Simulation summary

Cd4HgS4Te (space group Imm2), +2% biaxial strain in the (001) plane by DFT (r2SCAN) → mean atomic volume 27.5 Å^3/atom
Ba5SeS4 (space group Immm, no. 71) by r²SCAN+rVV10 → mean atomic volume 33.3 Å^3/atom
LiBaBiS3 (space group Pnma, no. 62) by DFT (r2SCAN) → mean atomic volume 24.7 Å^3/atom
CsKMg2As2 (space group P4mm, no. 99) by PET-OMat-S+D3(BJ) (machine-learned potential) → mean atomic volume 28.4 Å^3/atom
4H-ZnS (space group P63mc, no. 186), under uniaxial strain of -1% in the [0001] direction by Stillinger-Weber (force field) → mean atomic volume 19.7 Å^3/atom [experiment: unstrained ZnS (4-layer polytype, P63mc): volume = 19.81 Å³/atom (diffraction)]
ScNiPdIn (space group F-43m, no. 216) by DFT (r2SCAN) → mean atomic volume 16.3 Å^3/atom
ScNi4Zn (space group F-43m) by DFT (PBEsol) → mean atomic volume 12.3 Å^3/atom
AgSnBi (space group P4/nmm, no. 129) by SevenNet-0 (machine-learned potential) → mean atomic volume 28.0 Å^3/atom
VGa2F4 (space group I4/mmm, no. 139) by DFT (r2SCAN) → mean atomic volume 17.3 Å^3/atom
SnS2 (space group R-3m) by rVV10 → mean atomic volume 24.0 Å^3/atom
CoNi3 (space group P4/mmm, no. 123) by DFT (r2SCAN) → mean atomic volume 10.6 Å^3/atom
NbZr2SiC4 (space group P3m1, no. 156) by MACE-MPA-0 (machine-learned potential) → mean atomic volume 14.6 Å^3/atom